We ran PBEsol+DMFT on CaCo2As2 [I4/mmm, no. 139] and found that its coefficient of the T-linear term in the electronic heat capacity is 28.870 mJ/(mol K²).
When Mo2WAl [P4/mmm, no. 123] is calculated with PBEsol+DMFT, the coefficient of the T-linear term in the electronic heat capacity is 9.724 mJ/(mol K²).
We ran PBEsol+DMFT on Ti2TaFe [P4/mmm, no. 123] and found that its coefficient of the T-linear term in the electronic heat capacity is 8.376 mJ/(mol K²).
We ran r2SCAN+rVV10 on NaAlI4 [Pnma, no. 62] and found that its isochoric heat capacity C_V at T = 50 K is 88.8 J/(mol K), its isochoric heat capacity C_V at T = 100 K is 117.0 J/(mol K), its isochoric heat capacity C_V at T = 200 K is 136.8 J/(mol K), its isochoric heat capacity C_V at T = 298 K is 143.4 J/(mol K), its isochoric heat capacity C_V at T = 600 K is 148.2 J/(mol K) and its isochoric heat capacity C_V at T = 1000 K is 148.8 J/(mol K).
We ran r2SCAN meta-GGA on Y6NiGa2 [P-62m] and found that its E above hull is 45 meV per atom, its cohesion energy is 4.30 eV per atom, its Fermi-level density of states is 0.70 per eV per atom, its γ_band is 14.76 mJ/(mol K²) and its density is 5.22 g/cc.
When Ta4WV [P4/mmm] is calculated with PBEsol+DMFT, the coefficient of the T-linear term in the electronic heat capacity is 19.770 mJ/(mol K²).
When Ag2CdSiSe2S2 [Fmm2, no. 42] is calculated with r2SCAN meta-GGA, the vibrational contribution to the entropy at 50 K is 64.0 J/(mol K), the vibrational contribution to the entropy at 100 K is 134.4 J/(mol K), the vibrational contribution to the entropy at 200 K is 237.6 J/(mol K), the vibrational contribution to the entropy at 298 K is 308.0 J/(mol K), the vibrational contribution to the entropy at 600 K is 440.8 J/(mol K) and the vibrational contribution to the entropy at 1000 K is 541.6 J/(mol K).
We ran r2SCAN+U on FeAsO4 [Imma, no. 74] and found that its vibrational contribution to the entropy at 50 K is 5.4 J/(mol K), its vibrational contribution to the entropy at 100 K is 24.0 J/(mol K), its vibrational contribution to the entropy at 200 K is 68.4 J/(mol K), its vibrational contribution to the entropy at 298 K is 106.8 J/(mol K), its vibrational contribution to the entropy at 600 K is 193.2 J/(mol K) and its vibrational contribution to the entropy at 1000 K is 264.6 J/(mol K). Experiment gives FeAsO4 (phase not stated) a standard entropy of 161.54 J/(mol K) (298 K).
When Ti4RhAg [P4/mmm] is calculated with PBEsol+DMFT, the coefficient of the T-linear term in the electronic heat capacity is 9.660 mJ/(mol K²).
We ran PBEsol+DMFT on Rh5Mg [Cmmm, no. 65] and found that its coefficient of the T-linear term in the electronic heat capacity is 23.526 mJ/(mol K²).
When Ti3GaN2 [P6_3/mmc, no. 194] is calculated with PBEsol+DMFT, the coefficient of the T-linear term in the electronic heat capacity is 12.684 mJ/(mol K²).
When SrGa [Cmcm, no. 63] is calculated with r2SCAN meta-GGA, the E above hull is 25 meV per atom, the cohesion energy is 2.79 eV per atom, the Fermi-level density of states is 0.80 per eV per atom, the γ_band is 3.78 mJ/(mol K²) and the density is 4.18 g/cc.
When MnCu3Au2 [Fddd, no. 70] is calculated with r2SCAN meta-GGA, the E above hull is 45 meV per atom, the cohesion energy is 3.73 eV per atom, the Fermi-level density of states is 0.31 per eV per atom, the γ_band is 4.44 mJ/(mol K²), the density is 12.51 g/cc and the formation enthalpy with spin-orbit coupling is -0.120 eV per atom.
When Rh3CoGa4 [P4/mmm] is calculated with PBEsol+DMFT, the coefficient of the T-linear term in the electronic heat capacity is 10.912 mJ/(mol K²).
When AgTeSe4 [P2/c, no. 13] is calculated with r2SCAN+rVV10, the E above hull is 119 meV per atom, the cohesion energy is 2.68 eV per atom, the Fermi-level density of states is 0.35 per eV per atom, the γ_band is 4.92 mJ/(mol K²), the density is 5.65 g/cc and the formation enthalpy with spin-orbit coupling is 0.068 eV per atom.
We ran r2SCAN meta-GGA on TiNi4Pt7 [P-1, no. 2] and found that its E above hull is 89 meV per atom, its cohesion energy is 5.56 eV per atom, its Fermi-level density of states is 0.88 per eV per atom, its γ_band is 25.0 mJ/(mol K²), its density is 16.42 g/cc and its formation enthalpy with spin-orbit coupling is -0.295 eV per atom.
When LaSc4Pd5 [P4/mmm, no. 123] is calculated with r2SCAN meta-GGA, the E above hull is 18 meV per atom, the cohesion energy is 4.93 eV per atom, the Fermi-level density of states is 0.52 per eV per atom, the γ_band is 12.3 mJ/(mol K²) and the density is 7.43 g/cc.
When A15 Ti3Ir is calculated with PBEsol+DMFT, the coefficient of the T-linear term in the electronic heat capacity is 18.916 mJ/(mol K²). When it is measured, the Sommerfeld coefficient is 22.48 mJ/(mol K²) (from the heat capacity, on a polycrystal).
We ran r2SCAN meta-GGA on ScZrP2 [R-3m] and found that its E above hull is 7 meV per atom, its cohesion energy is 5.75 eV per atom, its Fermi-level density of states is 0.38 per eV per atom, its γ_band is 3.64 mJ/(mol K²) and its density is 4.43 g/cc.
When Pt3B [Imm2, no. 44] is calculated with r2SCAN meta-GGA, the E above hull is 60 meV per atom, the cohesion energy is 5.99 eV per atom, the Fermi-level density of states is 0.41 per eV per atom, the γ_band is 3.88 mJ/(mol K²), the density is 18.34 g/cc and the formation enthalpy with spin-orbit coupling is -0.144 eV per atom.
When Hf6FeRh5 [Cmmm, no. 65] is calculated with r2SCAN meta-GGA, the E above hull is 52 meV per atom, the cohesion energy is 6.61 eV per atom, the Fermi-level density of states is 0.69 per eV per atom, the γ_band is 19.6 mJ/(mol K²), the density is 13.33 g/cc and the formation enthalpy with spin-orbit coupling is -0.778 eV per atom.
We ran r2SCAN meta-GGA on CaRh4As12 [Im-3, no. 204] and found that its E above hull is 62 meV per atom, its cohesion energy is 3.97 eV per atom, its Fermi-level density of states is 0.42 per eV per atom, its γ_band is 16.8 mJ/(mol K²) and its density is 7.09 g/cc.
When BaHgO2 [R-3m, no. 166] is calculated with r2SCAN, harmonic, at constant volume, the harmonic vibrational heat capacity at 298 K calculated with r2SCAN is 87.2 J/(mol K).
When LaNiPN [P4/nmm, no. 129] is calculated with r2SCAN meta-GGA, the E above hull is 0.0 meV per atom, the cohesion energy is 5.49 eV per atom, the Fermi-level density of states is 0.34 per eV per atom, the γ_band is 3.24 mJ/(mol K²) and the density is 6.86 g/cc.
We ran r2SCAN meta-GGA on Y2Ga2Ge [C2/m] and found that its E above hull is 100 meV per atom, its cohesion energy is 4.31 eV per atom, its Fermi-level density of states is 0.43 per eV per atom, its γ_band is 5.10 mJ/(mol K²) and its density is 5.91 g/cc.
We ran r2SCAN meta-GGA on Ag3SeO3F3 [R3, no. 146] and found that its isochoric heat capacity C_V at T = 50 K is 78 J/(mol K), its isochoric heat capacity C_V at T = 100 K is 133 J/(mol K), its isochoric heat capacity C_V at T = 200 K is 190 J/(mol K), its isochoric heat capacity C_V at T = 298 K is 215 J/(mol K), its isochoric heat capacity C_V at T = 600 K is 239 J/(mol K) and its isochoric heat capacity C_V at T = 1000 K is 245 J/(mol K).
When NiAu4 [I4/mmm] is calculated with PBEsol+DMFT, the coefficient of the T-linear term in the electronic heat capacity is 9.035 mJ/(mol K²).
We ran r2SCAN meta-GGA on La2Au3Sn6 [Cmcm, no. 63] and found that its E above hull is 0.0 meV per atom, its cohesion energy is 4.00 eV per atom, its Fermi-level density of states is 0.39 per eV per atom, its γ_band is 10.2 mJ/(mol K²), its density is 9.28 g/cc and its formation enthalpy with spin-orbit coupling is -0.582 eV per atom. Experiment gives La2Au3Sn6 (Cmcm) a Sommerfeld coefficient of 1.18 mJ/(mol K²) (La2Zn3Ge6 type, polycrystal, from C/T fit at 0.4-4 K, specific heat).
When K2Cu5Te5 [Cmcm, no. 63] is calculated with r2SCAN+rVV10, the E above hull is 0.0 meV per atom, the cohesion energy is 3.34 eV per atom, the Fermi-level density of states is 0.19 per eV per atom, the γ_band is 5.3 mJ/(mol K²), the density is 5.70 g/cc and the formation enthalpy with spin-orbit coupling is -0.419 eV per atom.
When Tl2InSe3 [C2/c, no. 15] is calculated with r2SCAN+rVV10, the E above hull is 65 meV per atom, the cohesion energy is 3.08 eV per atom, the Fermi-level density of states is 0.31 per eV per atom, the γ_band is 4.44 mJ/(mol K²), the density is 7.72 g/cc and the formation enthalpy with spin-orbit coupling is -0.466 eV per atom.
We ran PBEsol+DMFT on VFeCoNi [Pmmm, no. 47] (on the lattice of VFeCoAg) and found that its coefficient of the T-linear term in the electronic heat capacity is 33.372 mJ/(mol K²).
We ran r2SCAN meta-GGA on Na4P3 [Cmcm, no. 63] and found that its E above hull is 3 meV per atom, its cohesion energy is 2.57 eV per atom, its Fermi-level density of states is 0.14 per eV per atom, its γ_band is 2.24 mJ/(mol K²) and its density is 2.02 g/cc.